Task: estimate the r2SCAN meta-GGA result for Sc2Zn3In in Fmmm.
Answer: mean atomic volume 18.5 Å³ per atom

Q: What does r²SCAN+D4 give for Cu₃AuAs in P4/nmm?
A: The mean atomic volume is 14.3 Å³ per atom.

Q: What does SevenNet-l3i5 (machine-learned potential) give for SnGeO4 in Cmmm?
A: The mean atomic volume is 11.2 Å³ per atom.

Task: estimate the PET-MAD-S 1.6 (machine-learned potential) result for ordered Hf₀.₂₅Zr₀.₇₅InN₂ in I4mm.
Answer: mean atomic volume 12.4 Å³ per atom

Q: What does r²SCAN+rVV10 give for Sr₂CaRh in Cmcm?
A: The mean atomic volume is 34.4 Å³ per atom.

Q: What does r²SCAN+rVV10 give for Sb₂TeS₂ in C2/m?
A: The mean atomic volume is 30.2 Å³ per atom.

Task: estimate the r2SCAN meta-GGA result for SrIrO₃ in Cmcm.
Answer: mean atomic volume 12.3 Å³ per atom

Task: estimate the r²SCAN+U+rVV10 result for Tl₆Fe₃Cl₁₄ in P1.
Answer: mean atomic volume 28.8 Å³ per atom

Q: What does r²SCAN+rVV10 give for RaAgAmSe3 in Cmcm?
A: The mean atomic volume is 28.3 Å³ per atom.

Task: estimate the r2SCAN meta-GGA result for SrAg₂InF₈ in P1̄.
Answer: mean atomic volume 14.2 Å³ per atom

Task: estimate the DFT (PBEsol) result for ordered In₀.₅Al₁.₅NP in P3m1.
Answer: mean atomic volume 16.0 Å³ per atom

Task: estimate the r²SCAN+rVV10 result for K₃USn₂Te₆ in C2/m.
Answer: mean atomic volume 35.9 Å³ per atom

Q: What does r²SCAN+rVV10 give for C₁₇H₁₆N₂O₄ in P1̄?
A: The mean atomic volume is 9.2 Å³ per atom.

Q: What does r2SCAN meta-GGA give for ScZrRhCu in F4̄3m (at 6 GPa)?
A: The mean atomic volume is 16.5 Å³ per atom.

Q: What does HSEsol give for BaSrPtBr in P2₁/m?
A: The mean atomic volume is 31.6 Å³ per atom.

Q: What does PET-OMat-S (machine-learned potential) give for CaZn₂Ga₂N₄ in Cm?
A: The mean atomic volume is 12.6 Å³ per atom.

Task: estimate the vdW-DF3-opt1 result for C₄F₁₂O₅Sb₂ in C2/c (at 3 GPa).
Answer: mean atomic volume 11.8 Å³ per atom
Experimentally, C4F12O5Sb2 (C2/c) at ambient pressure has a volume of 14.76 Å³/atom (diffraction).

Q: What does r2SCAN meta-GGA give for Hg₃SSeTe in P3m1?
A: The mean atomic volume is 30.3 Å³ per atom.

Q: What does PET-OMat-S (machine-learned potential) give for Mn₂Ga₅ in P4/mbm (-4.5% biaxial strain in the (001) plane)?
A: The mean atomic volume is 13.7 Å³ per atom.
In experiments on unstrained Mn2Ga5 (P4/mbm), the volume is 15.19 Å³/atom (293 K, diffraction).

Task: estimate the r2SCAN meta-GGA result for ordered Ba₁.₅Sr₀.₅SnO₃ in P3̄m1.
Answer: mean atomic volume 20.1 Å³ per atom

Task: estimate the SevenNet-0 (machine-learned potential) result for Ag₂AuSF₂ in C2/c (remark: doubtful: it relaxed to a cell whose proportions differ from the given one's by over 8%).
Answer: mean atomic volume 17.7 Å³ per atom

Task: estimate the r2SCAN meta-GGA result for LuNi in Cmcm.
Answer: mean atomic volume 18.4 Å³ per atom

Task: estimate the r2SCAN meta-GGA result for BiAlO₃ in Pna2₁ (no spin).
Answer: mean atomic volume 16.4 Å³ per atom

Task: estimate the rVV10 result for C8H28F6N2O4V2 in P-1 (at 2 GPa).
Answer: mean atomic volume 8.0 Å³ per atom

Q: What does r²SCAN+rVV10 give for ordered Ga₀.₅Al₀.₅Te₀.₅S₀.₅ in P3m1?
A: The mean atomic volume is 26.1 Å³ per atom.

Q: What does r2SCAN meta-GGA give for Tl₃HgNi₄O₁₄ in R3̄m?
A: The mean atomic volume is 10.6 Å³ per atom.

Q: What does r²SCAN+rVV10 give for La₃SnO in C2/m?
A: The mean atomic volume is 27.7 Å³ per atom.

Q: What does r2SCAN meta-GGA give for Sr₃Si₅ in Cmcm?
A: The mean atomic volume is 24.5 Å³ per atom.

Q: What does r2SCAN meta-GGA give for Ti2Ge3C5 in P3m1?
A: The mean atomic volume is 12.4 Å³ per atom.

Task: estimate the PET-OMat-S (machine-learned potential) result for V₄CrMn in P4/mmm (-1.2% biaxial strain in the (100) plane).
Answer: mean atomic volume 12.3 Å³ per atom

Task: estimate the vdW-DF2 result for ScPd in Pm-3m.
Answer: mean atomic volume 19.3 Å³ per atom
When it is measured, the volume is 17.69 Å³/atom (diffraction).

Task: estimate the PET-OMAD-S (machine-learned potential) result for Sc₃MoN₄ in P2/c.
Answer: mean atomic volume 10.6 Å³ per atom